First-principles data

When ZrMgAs2Se6 (space group P-3m1) is calculated with PET-MAD, harmonic, on a structure that the potential relaxed and DFT didn't, the first phononic band gap edge ratio from a machine-learned interatomic potential (upper/lower, 1 when there is no gap) is 1, the ZPE (MLIP) is 24.5 meV per atom and the vibrational contribution to the entropy at T = 298 K (ML potential) is 398 J/(mol K).

When the (110) face of TiAu2Cu intermetallic (space group P4/mmm) (8.4 Å thick film) is calculated with PBEsol+DMFT, the Sommerfeld coefficient γ is 18.156 mJ/(mol K²).

When LaCo2SiGe (space group I4mm) is calculated with PBEsol+DMFT, the Sommerfeld coefficient γ is 10.260 mJ/(mol K²).

When Fe6C3N2 (space group R-3m) is calculated with PBEsol+DMFT, the Sommerfeld coefficient γ is 44.18 mJ/(mol K²).

We ran r²SCAN on CeNiP2 (space group I-4m2) and found that its E_hull is 0.0 meV per atom, its E_coh is 5.02 eV atom⁻¹, its Fermi-level density of states is 0.51 per eV per atom, its unrenormalised electronic heat capacity coefficient is 4.76 mJ/(mol K²) and its calculated density is 6.33 g/cm^3.

We ran r²SCAN on ScPd4CuGa2 intermetallic (space group P4/mmm) and found that its E_hull is 44 meV per atom, its E_coh is 4.41 eV atom⁻¹, its Fermi-level density of states is 0.46 per eV per atom, its unrenormalised electronic heat capacity coefficient is 8.64 mJ/(mol K²) and its calculated density is 9.45 g/cm^3.

When LaLuO3 (space group Pnma) is calculated with r²SCAN, the equilibrium volume at 300 K is 14.77 Å³ per atom, the mass density at 300 K is 8.14 g/cm^3, the static-lattice bulk modulus is 154 GPa, the bulk modulus K at T = 0 K is 151 GPa, the bulk modulus K at T = 300 K is 149 GPa and the heat capacity Cp at 300 K is 106.5 J/(mol K).

When Nb6MnIn intermetallic (space group Pm-3) is calculated with PBEsol+DMFT, the Sommerfeld coefficient γ is 16.440 mJ/(mol K²).

When Ti2Cu3NiAl2 intermetallic (space group Pn-3m) is calculated with PBEsol+DMFT, the Sommerfeld coefficient γ is 10.032 mJ/(mol K²).

When Sr3TlBi2 intermetallic (space group Immm) is calculated with r2SCAN+rVV10, the E_hull is 2 meV per atom, the E_coh is 3.16 eV atom⁻¹, the Fermi-level density of states is 0.13 per eV per atom, the unrenormalised electronic heat capacity coefficient is 1.86 mJ/(mol K²), the calculated density is 6.82 g/cm^3 and the formation energy with SOC is -0.941 eV atom⁻¹.

When the scandium niobium ruthenium silicide Sc2NbRu5Si2 (space group P4/mbm) is calculated with r²SCAN, the E_hull is 0.0 meV per atom, the E_coh is 6.26 eV atom⁻¹, the Fermi-level density of states is 0.39 per eV per atom, the unrenormalised electronic heat capacity coefficient is 9.3 mJ/(mol K²) and the calculated density is 8.10 g/cm^3.

When fcc palladium (Pd) is calculated with PBEsol+DMFT, the Sommerfeld coefficient γ is 6.721 mJ/(mol K²). In the lab, it shows a Sommerfeld coefficient of 9.57 mJ/(mol K²).

We ran r²SCAN on stannite copper magnesium tin sulfide (Cu2MgSnS4) and found that its phonon entropy Sph(50 K) is 30.4 J/(mol K), its phonon entropy Sph(100 K) is 84.8 J/(mol K), its phonon entropy Sph(200 K) is 179.2 J/(mol K), its phonon entropy Sph(298 K) is 248.0 J/(mol K), its phonon entropy Sph(600 K) is 380.8 J/(mol K) and its phonon entropy Sph(1000 K) is 480.8 J/(mol K).

We ran r2SCAN+U on FeCaSrBaO6 (space group F-43m) and found that its E_hull is 98 meV per atom, its Fermi-level density of states is 0.39 per eV per atom, its unrenormalised electronic heat capacity coefficient is 9.1 mJ/(mol K²) and its calculated density is 5.11 g/cm^3.

We ran r²SCAN on ZrNi6Sn (space group P4/mmm) and found that its E_hull is 18 meV per atom, its E_coh is 4.88 eV atom⁻¹, its Fermi-level density of states is 0.24 per eV per atom, its unrenormalised electronic heat capacity coefficient is 4.56 mJ/(mol K²), its calculated density is 9.21 g/cm^3 and its formation energy with SOC is -0.276 eV atom⁻¹.

When Y3Ir2Ga intermetallic (space group P4/mmm) is calculated with r²SCAN, the E_hull is 79 meV per atom, the E_coh is 5.71 eV atom⁻¹, the Fermi-level density of states is 0.42 per eV per atom, the unrenormalised electronic heat capacity coefficient is 6.00 mJ/(mol K²), the calculated density is 9.55 g/cm^3 and the formation energy with SOC is -0.787 eV atom⁻¹.

When LaRhIn intermetallic (space group P-62m) is calculated with r²SCAN, the phonon entropy Sph(50 K) is 24.9 J/(mol K), the phonon entropy Sph(100 K) is 62.4 J/(mol K), the phonon entropy Sph(200 K) is 109.5 J/(mol K), the phonon entropy Sph(298 K) is 138.6 J/(mol K), the phonon entropy Sph(600 K) is 190.2 J/(mol K) and the phonon entropy Sph(1000 K) is 228.3 J/(mol K).

When Ca2ZnSi (space group P21/m) is calculated with r²SCAN, the E_hull is 27 meV per atom, the E_coh is 3.03 eV atom⁻¹, the Fermi-level density of states is 0.12 per eV per atom, the unrenormalised electronic heat capacity coefficient is 1.12 mJ/(mol K²) and the calculated density is 2.92 g/cm^3.

We ran r2SCAN+U on the tungsten molybdenum oxide WMo2O6 (space group P42/mnm) and found that its CV at 50 K is 18.9 J/(mol K), its CV at 100 K is 62.1 J/(mol K), its CV at 200 K is 130.5 J/(mol K), its CV at 298 K is 167.4 J/(mol K), its CV at 600 K is 207.0 J/(mol K) and its CV at 1000 K is 217.8 J/(mol K).

When the manganese cobalt boride Mn2CoB2 (space group Cmmm) is calculated with r2SCAN, harmonic, the harmonic vibrational entropy at 298 K from r2SCAN is 84.0 J/(mol K), the r2SCAN frequency of the highest-lying Γ phonon before the LO-TO correction is 837 cm^-1, the softest unstable phonon frequency calculated with the r2SCAN functional (negative, or 0 if there is none) is 0 cm^-1, the lowest Γ-point optical phonon frequency (r2SCAN, negative if imaginary) is 238 cm^-1, the average phonon frequency (r2SCAN) is 382 cm^-1 and the ZPVE (r²SCAN) is 71.1 meV per atom.

We ran r²SCAN on ScZn4Ga2 (space group Cmmm) and found that its E_hull is 64 meV per atom, its E_coh is 2.46 eV atom⁻¹, its Fermi-level density of states is 0.29 per eV per atom, its unrenormalised electronic heat capacity coefficient is 4.83 mJ/(mol K²) and its calculated density is 6.58 g/cm^3.

We ran r²SCAN on chalcopyrite silver aluminum selenide (AgAlSe2) (space group I-42d) and found that its orientation-averaged linear thermal expansion coefficient αL(300 K) is 5.787 ppm/K, its average Grüneisen parameter at 300 K is 0.660, its CP(T = 300 K) is 92.72 J/(mol K) and its absolute entropy at 298.15 K is 151.28 J/(mol K).

We ran PBEsol+DMFT on VPd2Au intermetallic (space group R-3m) and found that its Sommerfeld coefficient γ is 14.072 mJ/(mol K²).

When Zr4GaSi (space group P4/mcc) is calculated with r²SCAN, the E_hull is 1 meV per atom, the E_coh is 5.72 eV atom⁻¹, the Fermi-level density of states is 0.77 per eV per atom, the unrenormalised electronic heat capacity coefficient is 10.86 mJ/(mol K²) and the calculated density is 6.44 g/cm^3.

We ran r²SCAN on La2ScGa intermetallic (space group P21/m) and found that its E_hull is 59 meV per atom, its E_coh is 4.03 eV atom⁻¹, its Fermi-level density of states is 0.72 per eV per atom, its unrenormalised electronic heat capacity coefficient is 6.76 mJ/(mol K²) and its calculated density is 5.88 g/cm^3.

When the barium tin iridium oxide BaSnIr2O6 (space group C2/m) is calculated with r2SCAN, harmonic, at constant volume, the constant-volume heat capacity at 298 K (r2SCAN, harmonic approximation) is 191 J/(mol K).

We ran r2SCAN, harmonic on the sodium thallium bismuth fluoride NaTl2BiF6 (space group C2/c) (element: F) and found that its r2SCAN ratio of the top to the bottom of the first phonon gap (1 if gapless) is 1.08, its ZPVE (r²SCAN) is 30.2 meV per atom, its harmonic vibrational entropy at 298 K from r2SCAN is 388 J/(mol K), its r2SCAN mean phonon frequency ⟨ω⟩ of the F sublattice is 205 cm^-1, its mean force constant of F (r2SCAN) is 61 N/m and its r2SCAN rms vibrational amplitude of F per Cartesian direction at 0 K is 0.0785 angstrom.

We ran PET-OMAD-S (machine-learned potential) on RuAl2 intermetallic (space group I4/mmm) and found that its lowest optical phonon frequency at Γ (imaginary shown as negative) is 235.4 cm^-1, its orientation-averaged linear thermal expansion coefficient αL(300 K) is 8.955 ppm/K, its CTE perpendicular to c at 300 K is 6.364 ppm/K, its linear thermal expansion coefficient parallel to the c axis at 300 K is 14.14 ppm/K, its average Grüneisen parameter at 300 K is 1.690 and its CP(T = 300 K) is 65.94 J/(mol K). Experiment gives RuAl2 (orthorhombic TiSi2 type, Fddd) a heat capacity of 62.01 J/(mol K) (ceramic, 300 K, laser flash).

We ran r2SCAN+rVV10 on amorphous Hf54Y46 oxide (remark: a learned potential made the glass) and found that its vibrational entropy at 300 K is 2.53 k_B per atom and its zero-point vibrational energy (ZPVE) is 63.5 meV per atom.

We ran r²SCAN on MgAl intermetallic (space group I41/a) and found that its E_hull is 40 meV per atom, its E_coh is 2.63 eV atom⁻¹, its Fermi-level density of states is 0.39 per eV per atom, its unrenormalised electronic heat capacity coefficient is 1.82 mJ/(mol K²) and its calculated density is 2.12 g/cm^3.

We ran PBEsol+DMFT on Hf2NbS3Te3 (space group P3m1) (-3% biaxial strain in the (0001) plane) and found that its Sommerfeld coefficient γ is 13.392 mJ/(mol K²).

We ran PET-OMAD-S (machine-learned potential) on Ag3In intermetallic (space group P-6m2) and found that its absolute entropy at 298.15 K is 180.80 J/(mol K).